First-principles data

Crystal; Space group; Theory; Result; lab value
Ir2Ba3O7; I4/mmm; r2SCAN meta-GGA; "shear modulus 61 GPa; Young's modulus 161 GPa"; -
Ca6N3H2Br; P-3m1; r2SCAN meta-GGA; "shear modulus 40.5 GPa; Young's modulus 98.2 GPa; Poisson ratio 0.21; density 2.90 g/cm³; hydrostatic bulk modulus 54.8 GPa; universal anisotropy index 0.41"; -
Pt2Mn2O7; Fd-3m; r2SCAN+U; "shear modulus 91.4 GPa; Young's modulus 235 GPa; Poisson ratio 0.29; density 8.64 g/cm³; hydrostatic bulk modulus 184 GPa; universal anisotropy index 0.24"; -
NbLi4O5; P-1; r2SCAN meta-GGA; "shear modulus 49 GPa; Young's modulus 122 GPa"; -
rocksalt muriate of potash; Fm-3m; r2SCAN+rVV10; "shear modulus 11.0 GPa; Young's modulus 28.0 GPa; Poisson ratio 0.28; density 2.04 g/cm³; hydrostatic bulk modulus 21.0 GPa; universal anisotropy index 2.4"; shear modulus = 9.4 GPa (sylvite, 298 K, isotropic average), Young's modulus = 24 GPa (298 K, forged single crystal), Poisson's ratio = 0.259 (298.15 K), density = 1.99 g/cm³ (300 K), bulk modulus = 18 GPa (NaCl type)
Be4Ge5Sb6Te; F-43m; r2SCAN meta-GGA; "shear modulus 42 GPa; Young's modulus 102 GPa"; -
Rh2(SO4)3; R-3; r2SCAN meta-GGA; "shear modulus 43.0 GPa; Young's modulus 108 GPa; Poisson ratio 0.26; density 3.88 g/cm³; hydrostatic bulk modulus 74.2 GPa; universal anisotropy index 0.80"; density = 3.94 g/cm³
IrSi2; Fm-3m; r2SCAN meta-GGA; "shear modulus 28.4 GPa; Young's modulus 81.5 GPa; Poisson ratio 0.43; density 9.02 g/cm³; hydrostatic bulk modulus 201 GPa; universal anisotropy index 1.4"; -